Computed values

According to r2SCAN+U, rhombohedral YbCoGaO4 (space group R3m) has a calculated Eg^dir of 0.72 eV and a calculated Eg^SOC of 0.65 eV.
According to HSE06, orthorhombic Rb5H4Cl (space group Immm) has a calculated Eg^dir of 4.24 eV and a calculated Eg^SOC of 4.19 eV.
At the HSE06 level, trigonal YbTiSbO6 (space group P312) shows a calculated Eg^dir of 4.60 eV.
At the HSE06 level, tetragonal Ac3Pa2N5S2 (space group I4/mmm) shows a calculated Eg^dir of 1.94 eV, a calculated Eg^SOC of 1.42 eV and a calculated SOC-corrected minimum direct gap of 1.42 eV.
At the HSE06 level, monoclinic SrSiN2 (space group P21/c) shows a calculated Eg^dir of 4.22 eV and a calculated Eg^SOC of 4.08 eV. Experimentally, it has a band gap of 4.2 eV (powder, diffuse reflectance).
At the HSE06 level, tetragonal TlGaAl2As4 (space group I-42m) shows a calculated Eg^dir of 1.25 eV.
According to r2SCAN+rVV10, orthorhombic La3CrSe6 (space group Pnnm) has a calculated Eg^dir of 0.46 eV.
According to HSE06, rhombohedral Cs3K3MnBr8 (space group R-3m) has a calculated Eg^dir of 4.50 eV.
At the r2SCAN level, orthorhombic MgCdO2 (space group Pmmn) shows a calculated Eg^dir of 2.28 eV.
According to r2SCAN, monoclinic Ag2AlO(BO3) (space group P21/c) has a calculated Eg^dir of 1.81 eV.
At the r2SCAN+U level, rhombohedral NaTl2PuI6 (space group R3) shows a calculated Eg^dir of 1.71 eV and a calculated Eg^SOC of 1.64 eV.
According to HSE06, monoclinic BaCoWO6 (space group C2) has a calculated Eg^dir of 3.19 eV and a calculated Eg^SOC of 3.10 eV.